{"compound": "Pb2Cd3Cl2F8", "space_group": "I4/mmm", "method": "r²SCAN+rVV10", "density [g/cm³]": 6.88, "energy above competing phases [meV/atom]": 13, "cohesive energy [eV/atom]": 3.67}
{"compound": "LiRhGa2", "space_group": "Fm-3m", "method": "GGA-PBEsol", "density [g/cm³]": 7.724, "mean distance to the nearest neighbour [Å]": 2.592, "lattice constant a [Å]": 5.985, "mean distance from the Rh site to its 8 nearest neighbours [Å]": 2.592, "experiment": "a = 6 Å (single crystal, 295 K, single-crystal X-ray diffraction)"}
{"compound": "ScRuAl", "space_group": "Cmcm", "method": "r²SCAN", "density [g/cm³]": 5.79, "cohesive energy [eV/atom]": 5.28, "states at Fermi level [per eV per atom]": 0.84}
{"compound": "RbMnS2", "space_group": "C2/c", "method": "r²SCAN", "density [g/cm³]": 2.97, "energy above competing phases [meV/atom]": 38, "cohesive energy [eV/atom]": 3.62}
{"compound": "V11Co2Rh3", "space_group": "P-4m2", "method": "r²SCAN", "density [g/cm³]": 7.92, "energy above competing phases [meV/atom]": 43, "cohesive energy [eV/atom]": 5.09, "states at Fermi level [per eV per atom]": 0.88}
{"compound": "Mg2(OH)3Cl", "space_group": "Pm", "method": "rev-vdW-DF2", "density [g/cm³]": 2.27}
{"compound": "ScAu2", "space_group": "I4/mmm", "method": "r²SCAN", "density [g/cm³]": 13.27, "cohesive energy [eV/atom]": 4.50, "states at Fermi level [per eV per atom]": 0.34}
{"compound": "BPO4", "space_group": "C222_1", "method": "r²SCAN", "density [g/cm³]": 2.86, "cohesive energy [eV/atom]": 5.95, "experiment": "BPO4 (high-cristobalite type, I-4): density = 2.76 g/cm³ (flotation)"}
{"compound": "zinc-blende AlP", "space_group": "F-43m", "system": "+0.5% (001) biaxial strain", "method": "GGA-PBEsol", "density [g/cm³]": 2.333, "mean distance to the nearest neighbour [Å]": 2.375, "shortest distance from P to its first shell of neighbours [Å]": 2.375, "longest distance from P to its first shell of neighbours [Å]": 2.375, "strain normal to the (001) plane [%]": -0.523, "experiment": "unstrained AlP (F-43m): density = 2.42 g/cm³"}
{"compound": "CuCrO4", "space_group": "C2/c", "method": "r²SCAN+U", "density [g/cm³]": 3.43, "energy above competing phases [meV/atom]": 39}
{"compound": "LiMgP", "space_group": "P6_3mc", "method": "LAK", "density [g/cm³]": 1.89, "energy above competing phases [meV/atom]": 106}
{"compound": "EuMg2Sb2", "space_group": "P-3m1", "method": "r²SCAN+rVV10", "density [g/cm³]": 5.07, "energy above competing phases [meV/atom]": -117, "cohesive energy [eV/atom]": 3.23}
{"compound": "cubic Cs2PdBr6", "method": "r²SCAN", "density [g/cm³]": 4.53, "energy above competing phases [meV/atom]": -46, "cohesive energy [eV/atom]": 2.68}
{"compound": "EuOI", "space_group": "P4/nmm", "method": "r²SCAN+rVV10", "density [g/cm³]": 6.67, "energy above competing phases [meV/atom]": -86, "cohesive energy [eV/atom]": 4.77, "states at Fermi level [per eV per atom]": 0.69}
{"compound": "ZrCoP", "space_group": "Pnma", "method": "r²SCAN", "density [g/cm³]": 7.27, "energy above competing phases [meV/atom]": -74, "cohesive energy [eV/atom]": 5.74, "states at Fermi level [per eV per atom]": 0.14}
{"compound": "NaSnSb", "space_group": "P6_3mc", "method": "r²SCAN+rVV10", "density [g/cm³]": 4.50, "cohesive energy [eV/atom]": 2.72}
{"compound": "Fe2CrO3F3", "space_group": "R-3", "method": "r²SCAN+U", "density [g/cm³]": 4.32}
{"compound": "BiAuOS", "space_group": "Cmme", "method": "r²SCAN+rVV10", "density [g/cm³]": 10.40, "energy above competing phases [meV/atom]": 33, "cohesive energy [eV/atom]": 3.79, "states at Fermi level [per eV per atom]": 0.02}
{"compound": "delafossite YCuO2", "space_group": "R-3m", "method": "r²SCAN+rVV10", "density [g/cm³]": 5.05, "energy above competing phases [meV/atom]": 39, "cohesive energy [eV/atom]": 6.16}
{"compound": "BaPtGe2Sb", "space_group": "I4mm", "method": "r²SCAN", "density [g/cm³]": 8.40, "cohesive energy [eV/atom]": 4.32, "states at Fermi level [per eV per atom]": 0.25}
{"compound": "Zr2Be3Si", "space_group": "Pmmn", "method": "r²SCAN", "density [g/cm³]": 4.66, "energy above competing phases [meV/atom]": 42, "cohesive energy [eV/atom]": 5.07, "states at Fermi level [per eV per atom]": 0.45}
{"compound": "Al3O3N", "space_group": "R-3m", "method": "r²SCAN", "density [g/cm³]": 3.74, "energy above competing phases [meV/atom]": 57, "cohesive energy [eV/atom]": 6.21, "experiment": "Al3O3N (cubic, Fd-3m): density = 3.78 g/cm³ (calculated from lattice parameter)"}
{"compound": "Rb2PdH3", "space_group": "Immm", "method": "r²SCAN+rVV10", "density [g/cm³]": 4.20, "energy above competing phases [meV/atom]": 44, "cohesive energy [eV/atom]": 2.46, "states at Fermi level [per eV per atom]": 0.14}
{"compound": "Ba9Dy4Ga2O18", "space_group": "P-3", "method": "HSE", "density [g/cm³]": 7.01, "energy above competing phases [meV/atom]": 38}